## MnSb4O12 [P1]
r2SCAN+U results
cell volume per atom: 11.8 Å^3/atom

## ordered CdS0.5Te0.5 [R-3m, No. 166], at 2 GPa
LDA results
cell volume per atom: 22.4 Å^3/atom

## MnFe3Co2Ni2 [Amm2, No. 38], at 20 GPa
MACE-MPA-0 (machine-learned potential) results
cell volume per atom: 10.3 Å^3/atom

## monoclinic lutetium oxide
r²SCAN results
cell volume per atom: 12.8 Å^3/atom
experiment: Lu2O3 (I213): volume = 14.02 Å³/atom (diffraction)

## RaCo3V2O8(OH)2 [R-3m, No. 166]
r2SCAN+U results
cell volume per atom: 12.0 Å^3/atom

## TiTa4N5 [P6_3/mmc, No. 194]
r²SCAN results
cell volume per atom: 10.5 Å^3/atom

## RbTl2GaF6 [P2_1/c, No. 14]
r²SCAN results
cell volume per atom: 18.2 Å^3/atom

## SnF4 (tin(IV) fluoride) [C2/c, No. 15], at 4 GPa
PET-OMat-S+D3(BJ) (machine-learned potential) results
cell volume per atom: 11.2 Å^3/atom
experiment: SnF4 (I4/mmm) at ambient pressure: volume = 13.01 Å³/atom (diffraction)

## Sc4SiSe3 [I4/mmm, No. 139]
GGA-PBEsol results
cell volume per atom: 19.7 Å^3/atom

## InAl2P3 [Cc, No. 9]
r2SCANh results
cell volume per atom: 22.0 Å^3/atom

## ordered Al0.4Sc0.6N [C2/m, No. 12]
r²SCAN results
cell volume per atom: 10.2 Å^3/atom

## AlGaNP [P1]
HSE06 results
cell volume per atom: 15.2 Å^3/atom

## ZnGaAlS2O2 [C2, No. 5], (001) biaxial strain, ε = +1%
GGA-PBEsol results
cell volume per atom: 16.5 Å^3/atom

## MnIn(BF4)F2 [C2]
r2SCAN+U results
cell volume per atom: 17.7 Å^3/atom

## ordered Hg0.25Zn0.75Te [Cm, No. 8]
HSE06 results
cell volume per atom: 30.5 Å^3/atom

## SrSc7As4S4 [Pmmm]
r²SCAN results
cell volume per atom: 20.2 Å^3/atom

## YTa2Ga2 [I4/mmm]
r²SCAN results
cell volume per atom: 19.6 Å^3/atom

## Li3ErY2Te6 [C2/m, No. 12]
r2SCAN+rVV10 results
cell volume per atom: 28.2 Å^3/atom

## Cu6MnHfSb6F42 [R-3, No. 148]
r2SCANh results
cell volume per atom: 14.7 Å^3/atom

## Ba2NiTeO6 [Fm-3m, No. 225]
HSE06 results
remark: not the ground state
cell volume per atom: 13.3 Å^3/atom
experiment: Ba2NiTeO6 (R-3m): volume = 13.87 Å³/atom (diffraction)

## La3LuSc2O9 [P3m1, No. 156], (0001) biaxial strain, ε = -2%
GGA-PBEsol results
cell volume per atom: 13.5 Å^3/atom

## HfNiCuAl [P-3m1]
GGA-PBEsol results
cell volume per atom: 14.4 Å^3/atom

## Ti2CrCN2 [Fmm2, No. 42], at 12 GPa
GGA-PBEsol results
cell volume per atom: 8.8 Å^3/atom

## Y3Al4Ge2 [P-62m, No. 189]
AM05 results
cell volume per atom: 19.8 Å^3/atom

## CaInAlSe4 [I-4, No. 82], (100) biaxial strain, ε = +1%
r²SCAN results
cell volume per atom: 29.7 Å^3/atom

## Al3P2Bi [P-4m2, No. 115]
r2SCAN0 results
cell volume per atom: 23.6 Å^3/atom

## Ba2TmCu3O7 [Pmmm]
r²SCAN results
cell volume per atom: 13.1 Å^3/atom

## MnCr2Se4 [P-1, No. 2]
HSEsol results
remark: doubtful
cell volume per atom: 19.9 Å^3/atom

## Sc3HfC2Sb2 [P3m1, No. 156]
GGA-PBEsol results
cell volume per atom: 17.3 Å^3/atom

## BaFeCr2O8 [C2/m, No. 12]
r2SCAN+U results
cell volume per atom: 15.2 Å^3/atom

## Er2Ni2Al [Immm, No. 71]
HISS results
cell volume per atom: 18.2 Å^3/atom

## Ba3Al2Ge2 [C2/m, No. 12]
r²SCAN results
cell volume per atom: 32.3 Å^3/atom